DFT (r2SCAN) run on Li3CrNp2Se6 [No. 12] finished: Cr spin moment magnitude (with SOC) = 3.17 μB, Np spin moment magnitude (with SOC) = 3.53 μB, net spin magnetic moment including spin–orbit interaction = 10.76 μB per formula unit
r²SCAN+U shifted to the HSE06 gap run on Rb3UI2Cl6 [No. 12] finished: theoretical offset of the absorption onset above the band gap = 0.04 eV, E_onset (direct absorption, α = 10/μm) = 1.83 eV, coefficient of direct absorption for 589 nm light = 13 per μm, maximum theoretical PV efficiency for a 0.5-micrometer-thick absorber (direct absorption only) = 26.4 %
DFT (r2SCAN) run on GaN(000-1) with a PdH overlayer finished: interfacial energy = 0.44 J/m^2
DFT (PBEsol) run on AgAu7CuSn2 [No. 8], -0.75% uniaxial deformation along [100] finished: theoretical energy gap = 0.00 eV
SevenNet-0+D3(BJ) (machine-learned potential) run on LiTl4F5 [No. 87] finished: lowest zone-center optical phonon frequency (negative if imaginary) = 36.63 1/cm
DFT (r2SCAN) run on SrCrTeO6 [P312] finished: maximum local magnetic moment = 1.63 μB, μ_0M_s = 0.00 T
DFT (r2SCAN) run on Fe3PdPt12 [P4/mmm] finished: total magnetic moment per atom = 0.94 μ_B/atom
TM run on TiWRu3Co3 [No. 115] finished: near-Fermi-level density of states (DOS, window half-width ≈ 0.2 eV) = 1.048 states/eV per atom
DFT (r2SCAN) run on Nb6Mn6BeSi4B [No. 189] finished: bulk modulus = 152 GPa
r²SCAN+rVV10 run on Sn(100)/MoSi-terminated Mo3Si(001) (A15 type) interface finished: work of separation (WoS) = 1.96 J/m^2, effective work of adhesion min(W_sep, 2γ_metal) = 1.19 J/m^2, contact angle θ = 0 °, film–substrate separation = 2.39 angstrom
HSEsol run on EuZnSbF, (100) film, about 8 Å thick (remark: doubtful: this k-mesh is coarse for a metal) finished: ionization potential (IP) = 3.42 eV
DFT (r2SCAN) run on Ba2PtZrO6 [No. 225] finished: Ba-projected mean phonon frequency = 110 1/cm, Pt-projected mean phonon frequency = 202 1/cm, Zr-projected mean phonon frequency = 235 1/cm, O-projected mean phonon frequency = 409 1/cm
MACE-MPA-0+D3(BJ) (machine-learned potential) run on LuInTe3 [No. 36] finished: lowest zone-center optical phonon frequency (negative if imaginary) = 26.01 1/cm
r²SCAN+rVV10 run on GaCrSe3 [R3m] finished: sliding energy barrier = 2.62 meV/Å^2
r²SCAN with HSE06 band edges run on strontium nitride fluoride (Sr2NF) [No. 227], hydrogen interstitial, in the growth environment that most promotes this defect finished: formation energy (charge +1, Fermi level at VBM) = -1.14 eV, formation energy (charge -1, Fermi level at VBM) = 1.75 eV
DFT (r2SCAN) run on Sr3Ge2N2 [No. 11] finished: reflectivity for light of wavelength 450 nm = 31 %, reflectivity for light of wavelength 550 nm = 33 %, reflectivity for light of wavelength 633 nm = 26 %, reflectivity for light of wavelength 650 nm = 25 %
optB88-vdW run on Sr [Fm-3m] finished: P-wave velocity = 2.85 km s⁻¹, transverse sound velocity = 1.62 km s⁻¹, TD = 133 K [measured: longitudinal speed of sound = 2780 m/s (α (Cu type, fcc)), transverse speed of sound = 1520 m/s, Debye temperature = 147 K (0 K, calorimetric)]
DFT (r2SCAN) run on α-lithium aluminate finished: elastic shear modulus = 118 GPa, modulus of elasticity in tension = 284 GPa
DFT (r2SCAN) run on Cu4MoO5 [No. 4] finished: cell volume per atom = 13.1 Å³/atom
hybrid DFT (HSE06) run on NaSr3Be3(BO3)3F4 [No. 160] finished: theoretical direct band gap = 6.80 eV, theoretical E_gap with SO coupling = 6.77 eV
DFT (r2SCAN) run on NbCoP2 [No. 62] finished: CIE L* = 74, a* value = -3, color parameter b* = 3, CIE 1976 a,b chroma = 4
DFT (r2SCAN) run on samarium aluminate (SmAlO3) [No. 62] finished: average Bader volume of Sm = 14.1 Å3, average Bader volume of Al = 3.1 Å3, average Bader volume of O = 11.7 Å3
HSE03 run on Sc4RuCo [No. 97] (remark: without LO-TO splitting) finished: highest-frequency Γ mode without LO–TO splitting = 261 1/cm
r²SCAN+rVV10 run on DyZn5 [No. 191] finished: cell volume per atom = 16.2 Å³/atom [measured: volume = 17.75 Å³/atom (diffraction)]